We ran r²SCAN+SOC on p-type conduction in BaBF10P (P-62m) (remark: The holes are so heavy that they may hop rather than move in bands, which the calculation assumes) and found that its maximum power factor divided by relaxation time at 600 K is 2.0 ×10¹⁰ W/(m K² s) and its maximum power factor divided by relaxation time at 900 K is 1.8 ×10¹⁰ W/(m K² s).
When Sr4PbO5 (I4) is calculated with DFT-HSE06, the computed energy band gap is 3.77 eV.
When Sr4P2IBr (R-3m) is calculated with r²SCAN+rVV10, the modulus of elasticity in shear is 21.7 GPa, the elastic modulus is 53.6 GPa, the Poisson ratio is 0.24, the crystal density is 3.93 g/cm³, the K is 33.6 GPa and the universal elastic anisotropy (AU) is 0.29.
When delafossite ScCuO2 (R-3m) (+3% biaxial strain in the (11-20) plane) is calculated with TASK (remark: doubtful), the harmonic mean of the directional hole effective masses is 1.123 mₑ.
When WCr5 (Cmmm) is calculated with DFT-PBEsol (remark: doubtful: it relaxed to a cell whose proportions differ from the given one's by over 8%), the density of states within about 0.4 eV of the Fermi energy is 0.743 states/eV per atom, the spin polarisation of the electronic states near the Fermi level is -2.05 % and the highest spin moment of any atom is 0.354 μB.
We ran PET-MAD-S 1.6 (machine-learned potential) on CuPtYLa (Amm2) and found that its formation energy per atom is -0.79 eV atom⁻¹.
When ErBi2O4Br (P4/mmm) (at 600 K) is calculated with DFT-r2SCAN, the phonon thermal conductivity along the a axis is 4.3 W/(m K), the lattice thermal conductivity along [010] is 4.3 W/(m K) and the κph ∥ c is 0.77 W/(m K).
We ran r²SCAN+rVV10 shifted to the HSE06 gap on C13H8Co2MoO7 (P-1) and found that its static refractive index n(0) is 2.16, its electronic dielectric constant is 4.65, its optical constant n at 589 nm is 2.39, its long-wavelength refractive-index anisotropy is 0.065, its birefringence at a wavelength of 589 nm is 0.149 and its E_onset (direct absorption, α = 1/μm) is 2.48 eV.
We ran r²SCAN+SOC on InSb2S4F (C2/m) and found that its equilibrium electron-hole pair density of the undoped crystal at 900 K is 2e+16 cm⁻³.
When As40Te39Se21 glass is calculated with r²SCAN+rVV10 (remark: a learned potential made the glass), the mass per unit volume is 5.092 g/cm³, the Young's modulus E is 18.397 GPa, the average coordination number is 2.440, the mean bond length ⟨d⟩ is 2.578 Å and the energy of formation is 0.066 eV atom⁻¹.
We ran DFT-PBEsol on SnPb2BaTe4 (P4/mmm) (remark: doubtful) and found that its average ε∞ is 22.86 and its zero-frequency electronic refractive index (directional average) is 4.781.
When Ta5N6 (P6_3/mcm) is calculated with DFT-r2SCAN, the computed energy band gap is 0.00 eV.
We ran DFT-r2SCAN on Ag2CuSc (I-4m2) and found that its electronic density of states at the Fermi level N(EF) is 0.40 per eV per atom.
When Re2La3O10 (C2/m) is calculated with DFT-r2SCAN, the average second-order on-site IFC of La atoms is 159 N/m, the average second-order on-site IFC of Re atoms is 709 N/m and the average second-order on-site IFC of O atoms is 201 N/m.
We ran r²SCAN+rVV10 on AlZn2Mg5SbTe7 (Pmm2) and found that its crystal density is 4.27 g/cm³, its energy relative to the most stable decomposition products is 18 meV atom⁻¹ and its cohesive energy is 3.07 eV atom⁻¹.
We ran DFT-r2SCAN on NdLiGe (P-62m) and found that its electronic density of states at the Fermi level N(EF) is 0.025 per eV per atom.
When In2Ti6O (Fm-3m) is calculated with DFT (LDA), the formation energy per atom is -0.89 eV atom⁻¹.
When HeAs2O3 (Fd-3m) is calculated with r²SCAN+rVV10, the average He Bader charge is -0.02 e, the average As Bader charge is 1.86 e and the average O Bader charge is -1.23 e.
We ran DFT-PBEsol on Be4SO3 (Amm2) (biaxial ε∥ = -2%, (001) plane) and found that its strain energy Es is 7.458 meV atom⁻¹ and its mean biaxial stress (tension positive) is -6.952 GPa.
When CuPrGe2 (Cmcm) is calculated with DFT-r2SCAN, the average Pr Bader charge is 1.52 e, the average Cu Bader charge is -0.29 e and the average Ge Bader charge is -0.61 e.
We ran DFT-r2SCAN on Cs4Cu3Ag (Pmm2) (+1% biaxial strain in the (001) plane) and found that its minimum optical phonon frequency ω_min at the Γ point (imaginary modes negative) is 14.00 cm-1.
We ran DFT-r2SCAN on the 121Sb Mössbauer parameters of Ru2Sb3P (Pm) and found that its mean isomer shift δ with respect to InSb is -0.20 mm/s.
We ran DFT-r2SCAN on PtRhCa4 (C2/c) and found that its stiffness matrix element C46 is 2.4 GPa.
We ran r²SCAN+U on PuAg2Cs3Br9 (P-3m1) and found that its μ_0M_s is 0.088 T and its spin polarization at EF is 80 %.
When Ni8ZrY3 (R3m) is calculated with DFT-r2SCAN, the volume per atom is 14.7 Å^3/atom.
When PaMn2Tl3Te6 (C2/m) is calculated with r²SCAN+rVV10, the largest on-site spin moment (sphere-integrated) is 4.43 μB.
When n-type conduction in InBiO3 (Pnma) is calculated with r²SCAN+SOC, the maximum power factor divided by relaxation time at room temperature is 11 ×10¹⁰ W/(m K² s), the maximum power factor divided by relaxation time at 600 K is 24 ×10¹⁰ W/(m K² s) and the maximum power factor divided by relaxation time at 900 K is 31 ×10¹⁰ W/(m K² s).
We ran r²SCAN+rVV10+SOC on C7H5IO2 (P2_1) and found that its volume per atom is 11.5 Å^3/atom. Experimentally, it has a volume of 11.98 Å³/atom (153 K, diffraction).
When Mg4YS5 (I4/mmm) is calculated with DFT-r2SCAN, the average Y Bader charge is 1.74 e, the average Mg Bader charge is 1.71 e and the average S Bader charge is -1.72 e.
When Ni3Sb2As2 (P2_1/c) is calculated with DFT-HSE06, the density of states within about 0.4 eV of the Fermi energy is 0.363 states/eV per atom.
When n-type conduction in K4I2O9 (P6_3/mmc) is calculated with HSE06+SOC, the Seebeck coefficient S at T = 600 K and doping concentration 1e+18 cm⁻³ is -528 μV K⁻¹, the Seebeck coefficient S at T = 600 K and doping concentration 1e+19 cm⁻³ is -331 μV K⁻¹, the Seebeck coefficient S at T = 600 K and doping concentration 1e+20 cm⁻³ is -147 μV K⁻¹ and the Seebeck coefficient S at T = 600 K and doping concentration 1e+21 cm⁻³ is -35 μV K⁻¹.
When Al2GeSe (I-42d) is calculated with TASK, the computed energy band gap is 2.08 eV.